At the r2SCAN meta-GGA level, ordered Mg0.75Zn0.25O [Pmmm] ([010] axis strained uniaxially by -1%) shows a volume per atom of 9.3 Å^3/atom. At the r2SCAN+rVV10 with HSE06 band edges level, a tetragonal CdSnP2(110)/tetragonal InGaP2(112) [zincblende (110)] stack, fit 3 (remark: not checked against measurements) shows a valence band offset ΔEv (positive if lower in the substrate) of 0.05 eV and a conduction band offset ΔEc (positive if lower in the substrate) of -0.54 eV. At the r2SCAN meta-GGA level, Sc8WN10 [C2/m] shows a ρ of 5.14 g/cm³ and a cohesion energy of 6.49 eV atom⁻¹. At the r2SCAN meta-GGA level, La2MgGe2 [P4/mbm] shows a R(450 nm) of 50 %, a R(550 nm) of 51 %, a R(633 nm) of 50 % and a R(650 nm) of 50 %. According to r2SCAN meta-GGA, Sc2AlCrS6 [R3] has a B/G of 2.24, a longitudinal sound velocity of 6.85 km/s, a shear-wave speed cs of 3.62 km/s, a Debye sound velocity vD of 4.05 km/s, a TD of 451 K and a minimum lattice contribution to the thermal conductivity of 1.1 W/(m K). According to r2SCAN+rVV10, Fe(C4H4N8)(SCN)2·2H2O [P-1] has an RMS atomic displacement (O, a axis, 298 K) of 0.124 Å, a root-mean-square displacement of oxygen atoms along b at 298 K of 0.142 Å, a root-mean-square displacement of oxygen along the c axis at 298 K of 0.141 Å, an RMS atomic displacement (N, a axis, 298 K) of 0.119 Å, a root-mean-square displacement of nitrogen atoms along b at 298 K of 0.128 Å and a root-mean-square displacement of nitrogen along the c axis at 298 K of 0.115 Å. According to r2SCAN meta-GGA, SrNi3Cu9 [C2/m] has an EFG Vzz (Sr) of 1.97 ×10²¹ V/m², an asymmetry parameter of the electric field gradient at Sr of 0.71, a size of the Sr NMR quadrupolar coupling CQ of 14.5 MHz and a highest-frequency Sr NQR line of 2.32 MHz. At the r2SCAN+rVV10 level, RaBiBS4 [C2/m] shows a formation energy per atom of -1.10 eV atom⁻¹. At the DFT (PBEsol) level, tistarite (Ti2O3) shows a shear modulus of a randomly oriented polycrystal of 89.1 GPa, an E (polycrystalline average) of 237 GPa, a Poisson's ratio of a randomly oriented polycrystal of 0.330, a second-order elastic constant C11 of 353 GPa, a second-order elastic constant C12 of 181 GPa and a second-order elastic constant C13 of 174 GPa. In experiments on it, the shear modulus is 93.92 GPa (α-Al2O3 type, 300 K, Hill average of single-crystal constants, ultrasonic pulse) and the Poisson's ratio is 0.302 (α-Al2O3 type, 296 K, Hill average of single-crystal constants, ultrasonic pulse). At the r2SCAN+rVV10 level, Ba5P9 [Fdd2] shows an Im ε_inter at ħω = 3 eV of 7.2 and an Im ε_inter at ħω = 5 eV of 9.1. According to DD-RSH-CAM, interstitial H in CaGe2O5 [Pbam] has a charge-state transition level (-/+) referenced to the VBM of 5.22 eV and a charge-state transition level (-/+) under the CBM of 1.22 eV. According to DFT (PBEsol), BaCaCuZn4Ge3 [P-4m2] (-3% biaxial strain in the (001) plane) has a density of states within about 0.4 eV of the Fermi energy of 0.294 states/eV per atom, an E(ε) − E(0) of 10.48 meV atom⁻¹ and a direction-averaged in-plane stress σip (positive for tension) of -3.329 GPa. According to r2SCAN+rVV10, TlGdTe2 [R-3m] (at 300 K) has a lattice thermal conductivity (κl) along [100] of 1.4 W/(m K), a lattice thermal conductivity κl in the b direction of 1.4 W/(m K) and a lattice thermal conductivity along [001] of 1.2 W/(m K). In experiments on TlGdTe2 (R-3m), the thermal conductivity is 0.5 W/(m K) (298 K, approximate value) and the thermal conductivity is 0.3 W/(m K) (α-NaFeO2 type, lattice part). At the r2SCAN meta-GGA level, wollastonite (CaSiO3) [P-1] shows a NN Si–O separation of 1.59 Å and a NN Ca–O separation of 2.27 Å. According to HSE06 + spin-orbit coupling, electron transport in Li5GaS4 [P2_1/m] has a maximum power factor per unit relaxation time (PF/τ) at 300 K of 5.0 ×10¹⁰ W/(m K² s), a maximum power factor per unit relaxation time (PF/τ) at 600 K of 14 ×10¹⁰ W/(m K² s) and a maximum power factor per unit relaxation time (PF/τ) at 900 K of 25 ×10¹⁰ W/(m K² s). At the r2SCAN meta-GGA level, Ti4Pd5Al [Pmmm] shows a mean atoms-in-molecules (AIM) charge on Ti of 1.27 e, a mean atoms-in-molecules (AIM) charge on Pd of -1.27 e and a mean atoms-in-molecules (AIM) charge on Al of 1.27 e. At the MACE-MPA-0 (machine-learned potential) level, LiSrZnF6 [P312] (-0.75% biaxial strain in the (0001) plane) shows a lowest ω_opt(Γ) (< 0 if imaginary) of 84.67 cm^-1. According to r2SCAN meta-GGA, CaGdAl3O7 [P21] has an EFG Vzz (Ca) of -4.04 ×10²¹ V/m², an asymmetry parameter of the electric field gradient at Ca of 0.24, a size of the Ca NMR quadrupolar coupling CQ of 3.99 MHz, a highest-frequency Ca NQR line of 0.850 MHz, an EFG Vzz (Gd) of -20.0 ×10²¹ V/m² and an asymmetry parameter of the electric field gradient at Gd of 0.25. At the r2SCAN meta-GGA level, Ti2MnIr [P4/mmm] shows an ωp of 3.54 eV, a vF,rms of 5.88 ×10⁵ m/s, a ρ0 × λ of 23.5 ×10⁻¹⁶ Ω m², a ħω_p,min of 3.36 eV, a largest principal plasma frequency of 3.63 eV and a resistivity scaling figure of merit ρλ for the best axis of 22.9 ×10⁻¹⁶ Ω m². According to r2SCAN meta-GGA, La2Pt4Ga3Sn [P-4m2] has a σ_abs/V for a small spherical nanoparticle in water at λ = 400–700 nm of 24 μm²/μm³ and a σ_abs/V for a small spherical nanoparticle in water at λ = 700–1350 nm of 5.5 μm²/μm³. At the PBEsol+DMFT level, Fe4Ni3Mn [Pmmm] shows a calculated Eg of 0.00 eV. According to r2SCAN+rVV10, ordered ZrSe1.5S1.5 [Pm] (T = 600 K) has a lattice thermal conductivity (κl) along [100] of 3.4 W/(m K), a lattice thermal conductivity κl in the b direction of 7.3 W/(m K) and a lattice thermal conductivity along [001] of 0.66 W/(m K). At the DFT (PBEsol) level, 2H ε-GaSe shows a calculated width of the largest electronic gap close to EF of 0.758 eV and a calculated E_LUMO − E_HOMO of 0.758 eV. Experiment gives it a band gap of 1.99 eV (band-edge photoluminescence peak). At the r2SCAN meta-GGA level, Ba2Ir3InSn4 [P-4m2] shows a DOS(EF) (with SOC) of 0.67 per eV per atom.